Simulation summary

We ran r²SCAN+rVV10 on Na6MgBr8 in Fm-3m and found that its bulk elastic modulus is 21 GPa.
When TbTlTe$_{2}$ in R$\bar{3}$m, no. 166 is calculated with r²SCAN+rVV10, the bulk elastic modulus is 36 GPa.
When chalcopyrite MgGeSb$_{2}$ is calculated with r²SCAN+rVV10, the bulk elastic modulus is 46 GPa.
When clinopyroxene CrLiGe$_{2}$O$_{6}$ in P2$_{1}$/c, no. 14 is calculated with r²SCANh, the bulk elastic modulus is 113 GPa.
When Al$_{2}$Ir$_{3}$Mn in P4/mmm, no. 123 is calculated with r2SCAN, the bulk elastic modulus is 238 GPa.
We ran rev-vdW-DF2, Reuss's bound, as under hydrostatic pressure on monoclinic MnCuO$_{2}$ and found that its bulk elastic modulus is 96 GPa. Experimentally, it has a bulk modulus of 116 GPa (monoclinic distorted delafossite, powder, synchrotron XRD in diamond anvil cell).
We ran r2SCAN on BaPt2GeBi in P21/m and found that its bulk elastic modulus is 89 GPa.
When CuSrPH in P4/nmm, no. 129 is calculated with r²SCAN+rVV10, the bulk elastic modulus is 61 GPa.
When α-ZrSb$_{2}$ is calculated with r2SCAN, the bulk elastic modulus is 86 GPa.
When WBa$_{3}$Rb$_{5}$Sb$_{3}$O$_{16}$ in P1, no. 1 is calculated with r2SCAN, the bulk elastic modulus is 41 GPa.
When MoW in Fd$\bar{3}$m, no. 227 is calculated with r2SCAN, the bulk elastic modulus is 298 GPa.
When ZnAg$_{4}$ in Immm, no. 71 is calculated with r2SCAN, the bulk elastic modulus is 105 GPa.
We ran r2SCAN on Sc5Sb4As in I4/mmm and found that its bulk elastic modulus is 73 GPa.
When ZrLa$_{2}$CaO$_{6}$ in P2$_{1}$, no. 4 is calculated with r2SCAN, the bulk elastic modulus is 135 GPa.
We ran r2SCAN on Al$_{3}$ZnPd$_{4}$Y$_{2}$ in P$\bar{4}$m2, no. 115 and found that its bulk elastic modulus is 101 GPa.
When Sn$_{9}$Sb$_{6}$OSe$_{2}$ in P31m, no. 157 is calculated with r2SCAN, the bulk elastic modulus is 27 GPa.
We ran r2SCAN on Li2MgNiO4 in I4/mmm and found that its bulk elastic modulus is 145 GPa.
When FeH10C8O12 in P-1 is calculated with r²SCAN+U+rVV10, the bulk elastic modulus is 34 GPa.
We ran r2SCAN on Zr$_{2}$B$_{3}$ in Cmcm, no. 63 and found that its bulk elastic modulus is 208 GPa.
We ran r2SCAN on SiP$_{2}$O$_{7}$ in P2$_{1}$/c, no. 14 and found that its bulk elastic modulus is 188 GPa.
We ran PBEsol on SnZnPb$_{2}$S$_{4}$ in R$\bar{3}$m, no. 166 and found that its bulk elastic modulus is 67 GPa.
When IrAsS in Pca2$_{1}$, no. 29 is calculated with r2SCAN, the bulk elastic modulus is 182 GPa.
We ran PET-OMat-S (machine-learned potential) on Ga$_{3}$PAsSb in Imm2, no. 44 and found that its bulk elastic modulus is 57 GPa.
When BaSm2CuO5 in P4/mbm, tetragonal is calculated with r2SCAN, the bulk elastic modulus is 140 GPa.